| crystal | symmetry | case | theory | mean atomic volume [Å³ per atom] | measured |
|---|---|---|---|---|---|
| YGG (yttrium gallium garnet) | - | - | r2SCAN+rVV10 | 11.5 | volume = 11.55 Å³/atom (diffraction) |
| rock-salt scandium monoselenide | - | (110)-plane biaxial strain: +0.75% | GGA-PBEsol | 19.8 | unstrained ScSe (Fm-3m): volume = 20.09 Å³/atom (diffraction) |
| TiCo₆Al₆ | Immm | - | PET-OMat-S (machine-learned potential) | 12.9 | - |
| 1T-SnSe2 | P-3m1 | - | r2SCAN+D3(BJ) | 26.3 | volume = 25.74 Å³/atom (diffraction) |
| Cs2NaGa3F12 | R-3m | - | r²SCAN | 15.7 | - |
| Na₂AlGaS₃Te | P1 | - | DFT-LDA | 23.7 | - |
| Ti₃Rh₂NiGaAl₂ | Amm2 | - | SevenNet-0 (machine-learned potential) | 14.7 | - |
| MnPt₆Ni₅ | Immm | - | PET-OMat-S (machine-learned potential) | 13.4 | - |
| Ac₂ONI | I4̄m2 | - | r2SCAN+rVV10 | 26.4 | - |
| YTi₂O₅ | Pmmn | - | r²SCAN | 12.7 | - |
| WNbC₂ | Pmm2 | - | r2SCAN+SOC | 11.0 | - |
| RbTlAg₂Te₂ | P3̄m1 | - | r²SCAN | 32.3 | - |
| RaFeAtO₆ | P312 | - | r2SCAN+U | 16.6 | - |
| InSnSb | P6₃mc | -1.2% [0001] uniaxial strain | HSE | 29.7 | - |
| CaNiGe₂O₆ | C2/c | - | r2SCAN+U | 11.8 | - |
| Cu2CdGeS2Te2 | Fmm2 | - | PET-OMat-S (machine-learned potential) | 24.6 | - |
| Zr₂TaB₆ | P6/mmm | - | r²SCAN | 9.8 | - |
| V₂O₅ (vanadium pentoxide) | P4/n | - | r2SCAN+rVV10 | 12.1 | V2O5 (Pmmn): volume = 12.65 Å³/atom (diffraction) |
| HfSiO4 | I41/amd | +0.5% uniaxial strain along [001] | r²SCAN | 10.7 | unstrained HfSiO4 (I41/amd): volume = 10.73 Å³/atom (diffraction) |
| CaBiO₃ | R3̄ | - | r²SCAN | 15.1 | - |
| Sr3Ag7In2 | R-3m | - | r²SCAN | 23.7 | - |
| TiHf₂TaSe₈ | P2/m | - | vdW-DF2 | 26.7 | - |
| Zn₃Ga₄Hf₈N₈S₂Cl₄ | P3̄ | - | r2SCAN+rVV10 | 16.8 | - |
| Mg3PdGa2Al3 | P-62m | - | r²SCAN | 17.7 | - |